Rb2HgO2 (I4/mmm, Z = 2, diffraction) | measured | unit cell volume 242 Å³
PtHg2 (P4/mmm, 3 atoms per cell) | measured | unit cell volume 64 Å³
FeSe (P4/nmm, Z = 2, 295 K, diffraction) | measured | unit cell volume 79 Å³
Cu5Zn8 (gamma-brass type (D8_2), I-43m, Z = 4) | measured | unit cell volume 700 Å³
AgNO2 (Imm2, 8 atoms per cell, diffraction) | measured | unit cell volume 111 Å³
BH4C6Br3 (I41/a, Z = 16, 173 K, diffraction) | measured | unit cell volume 3490 Å³
CaMoO4 (powellite, I41/a, 24 atoms per cell, natural mineral) | measured | unit cell volume 311 Å³
CeIn3 (Pm-3m, Z = 1, powder, graphical extrapolation to 293 K, X-ray diffraction) | measured | unit cell volume 103 Å³